Calculated properties

| Compound | Symmetry | Case | lab value | Method | Remark | Result |
|---|---|---|---|---|---|---|
| Cu2ZnSnS4 | I-4 | uniaxial strain ∥ [110]: -3.6% | unstrained Cu2ZnSnS4 (I-4): volume = 20.02 Å³/atom (293 K, diffraction) | vdW-DF2 | - | V/N 22.6 Å³/atom |
| Ba4SrMg5 | P4/mmm | - | - | DFT-r2SCAN | metallic, and in good metals electrons carry most of the heat | B/G ratio 1.56; P-wave velocity VP 3.23 km/s; transverse acoustic velocity 1.90 km/s; Debye-averaged speed of sound 2.11 km/s; Debye temperature 182 K; amorphous limit of the lattice thermal conductivity 0.33 W/m·K |
| GeO2 | Ama2 | at 600 K | - | DFT-r2SCAN | - | constant-volume heat capacity 2.26 MJ/(m³ K) |
| amorphous Ge46Se27Te27 | - | - | - | r2SCAN+rVV10 | a learned potential made the glass | ρ 5.124 g cm⁻³; Young's modulus E 26.447 GPa; average coordination number 2.907; average bond distance 2.600 Å; energy of formation from the elements -0.036 eV per atom |
| ZrMnSi | Pnma | double counting: fixed, bands: pbesol, kelvin: 600 | - | PBEsol+DMFT at 600 K with a fixed double counting, paramagnetic | - | charge gap of the paramagnetic DMFT solution 0.0 eV; max. long-lived local moment mz (DMFT, PM phase) 1.70 Bohr magnetons; largest instantaneous local magnetic moment along one axis from DMFT 2.51 Bohr magnetons |
| LiSrBiS3 | P21/m | - | - | DFT-r2SCAN | - | E_form -1.35 eV per atom |
| BaZnZr2N4 | Cmcm | - | - | HSE06 with spin–orbit coupling | - | intrinsic carrier concentration at 900 K 1.3e+16 per cm³ |
| amorphous Al51B32Zr17 oxide | - | - | - | r2SCAN with HSE06's shift | a learned potential made the glass | computed optical band gap (Tauc) 5.642 eV; refractive index n at λ = 633 nm 1.733 |
| tetrataenite (FeNi) | - | (001) face, Fe-terminated, with Ni beneath | - | DFT-r2SCAN | - | vacuum work function 4.70 eV |
| RbSeO2F | P21/m | -0.8% biaxial strain in the (001) plane | - | DFT-PBEsol | - | V/N 19.7 Å³/atom |
| Hf2B3C | Imm2 | - | - | DFT-PBEsol | - | compression modulus 267 GPa |
| SrY12Co6 | Im-3 | - | - | DFT-r2SCAN | - | Y 4d projected DOS at the Fermi level (states/eV per Y atom) 0.54; Sr 4d projected DOS at the Fermi level (states/eV per Sr atom) 0.43; Co 3d projected DOS at the Fermi level (states/eV per Co atom) 0.44 |